tetragonal germanium disulphide (space group I4̄2d), (100) biaxial strain, ε = +1% | PBEsol+D3(BJ) | cell volume per atom: 21.8 Å³/atom [observed: unstrained GeS2 (I-42d): volume 22.88 Å³/atom (diffraction)]
orthorhombic InBiSr₂S₅ (space group Cmc2₁) | r2SCAN+rVV10 | cell volume per atom: 24.9 Å³/atom
rhombohedral Rh₂Ba₃ (space group R3̄) | DFT (r2SCAN) | cell volume per atom: 32.5 Å³/atom
trigonal tellurium | hybrid DFT (HSE06) (remark: doubtful: it relaxed to a cell whose proportions differ from the given one's by over 8%) | cell volume per atom: 36.5 Å³/atom [observed: volume 33.99 Å³/atom (diffraction)]
cubic ZnK₂MgF₆ (space group Fm3̄m) | DFT-PBEsol | cell volume per atom: 13.0 Å³/atom
ThCr2Si2-type Co₂BaAs₂ | DFT (r2SCAN) | cell volume per atom: 19.8 Å³/atom
rhombohedral Nb₄Ca₃O₁₂F₂ (space group R3̄m) | DFT (r2SCAN) | cell volume per atom: 13.5 Å³/atom [observed: Nb4Ca3O12F2 (P4332): volume 13.59 Å³/atom (diffraction)]
tetragonal AuNb₃ (space group P4/mmm) | DFT (r2SCAN) | cell volume per atom: 17.8 Å³/atom [observed: AuNb3 (Pm-3n): volume 17.66 Å³/atom (diffraction)]
tetragonal Au₄AgDy (space group I4̄m2) | SevenNet-l3i5 (machine-learned potential) | cell volume per atom: 20.3 Å³/atom
hexagonal Rh₃Cr (space group P6₃/mmc) | DFT (r2SCAN) | cell volume per atom: 13.5 Å³/atom
Cs3RbS2 (space group P-4m2) | r2SCAN+rVV10 | cell volume per atom: 42.5 Å³/atom
Dy2Cu(SO4)2(TeO3)2 (space group P-1) | r2SCAN+U | cell volume per atom: 13.3 Å³/atom [observed: volume 13.32 Å³/atom (100 K, diffraction)]
orthorhombic Au₄Sc₃Si₄ (space group Immm) | DFT (r2SCAN) | cell volume per atom: 17.4 Å³/atom
orthorhombic Bi₃Cu₂Ag₂Sr₄As (space group Imm2) | DFT (r2SCAN) | cell volume per atom: 27.9 Å³/atom
triclinic GaAlAg₂S₃Te (space group P1) | hybrid DFT (HSE06) | cell volume per atom: 23.6 Å³/atom
La4Pd5Cu2 (space group P2/m) | DFT (r2SCAN) | cell volume per atom: 22.2 Å³/atom